Simulation summary

LiAlSi(110) with a PtS(101) overlayer by r²SCAN+rVV10 → work of separation 1.79 J/m2, shortest nearest-neighbour distance across the interface 2.26 Å, interfacial dipole shift 1.11 eV
In1 Ni4 Sn6 in I-42m, #121 by r2SCAN → CIELAB lightness 79, a* coordinate in CIELAB color space 2, CIELAB yellow-blue coordinate b* 0.00, CIELAB chroma C* 2
Fe1 Pd1 Pt1 Ta1 in I-4m2, #119 by LDA → cell volume per atom 14.0 Å^3/atom
wurtzite indium nitride by rVV10 → orientation-averaged shear modulus G 51.6 GPa, effective isotropic Young modulus Y 135 GPa, ν (polycrystalline) 0.310, elastic stiffness constant C11 194 GPa, elastic stiffness constant C12 90.4 GPa, elastic stiffness constant C13 73.4 GPa; vs experiment: C12 104 GPa (298 K); InN (P63mc): C11 225 GPa (film, grazing-incidence inelastic x-ray scattering), C13 108 GPa (film, grazing-incidence inelastic x-ray scattering)
Bi1 O6 Ru1 Sr1 in P312, #149 by HSE06 → computed band gap 2.12 eV
B1 N3 Sr3 in P4/mmm, #123, B vacancy defect by HSE06 → (+1/0) CTL above the VBM 0.90 eV, donor ionization energy (+1/0) 0.43 eV, (-2/-3) CTL above the VBM 1.25 eV
MnPS3 in P-31m, at 300 K by r²SCAN+rVV10 → 50% quantile of the κL-weighted phonon frequency distribution for a 100 nm grain size 60 1/cm, 90% quantile of the κL-weighted phonon frequency distribution for a 100 nm grain size 117 1/cm
Ag2 Cl6 Pb1 Sr1 in R-3, #148 by r²SCAN+rVV10 shifted to the HSE06 gap → refractive index in the long-wavelength limit 1.87, clamped-ion dielectric permittivity ε(∞) 3.48, real refractive index (589 nm) 1.91, long-wavelength refractive-index anisotropy 0.026, optical anisotropy Δn (589 nm) 0.029, Vd 27
Bi4Ge3O12(100) with a Mo3Si(100) overlayer by r²SCAN+rVV10 (remark: this method failed a lab check: work of separation) → work of separation 2.25 J/m2
Ni2 Si2 Zr1 in I4/mmm, #139, (001) biaxial strain, ε = -1% by PBEsol → computed band gap 0.00 eV
rock-salt InP in Fm-3m by r2SCAN → density of states within about 0.2 eV of the Fermi energy 0.506 states/eV per atom, mean Fermi speed 7.008 10⁵ m/s, isotropic shear modulus μ (Hill approximation) 42.05 GPa, Young's modulus (Voigt–Reuss–Hill average) 108.3 GPa, elastic stiffness constant C11 165.2 GPa, elastic stiffness constant C12 45.42 GPa; vs experiment: InP (F-43m): shear modulus 33 GPa, Young's modulus 89 GPa
H1 K2 Sb1 Zn1 in P21/m, #11 by r²SCAN+rVV10 → energy above the ground-state hull 21 meV/atom, cohesive energy (E_coh) 2.17 eV atom⁻¹, ρ 3.13 g/cm^3, energy of formation including the spin-orbit interaction -0.437 eV atom⁻¹
amorphous Sn49Al40In11 oxide by r²SCAN+rVV10 (remark: a learned potential made the glass) → mass density 5.59 g/cm^3
La2Mg3Sn4 in Cmce by r2SCAN → unscreened free-carrier plasma energy ħω_p 3.43 eV, lowest unscreened intraband plasma energy over electric-field directions 2.30 eV, lowest-energy plasmon 12.68 eV, −ε1/ε2 at 633 nm 0.07, total solar absorptance of an opaque surface 41 %, luminous transmittance T_lum for a 10 nm thin film 22 %
cubic lanthanum oxide, substitutional N on the O site by HSE06 → (+3/+2) CTL above the VBM 1.16 eV, (+3/+2) CTL below the CBM 3.79 eV, acceptor ionization energy (0/-1) 2.21 eV, (0/-1) CTL below the CBM 2.73 eV
Ho1 In5 Ni1 in P4/mmm, #123 by r²SCAN+rVV10 → ρ 8.72 g/cm^3, E_compound − E_competing phases 3 meV/atom, total DOS at the Fermi energy 0.41 per eV per atom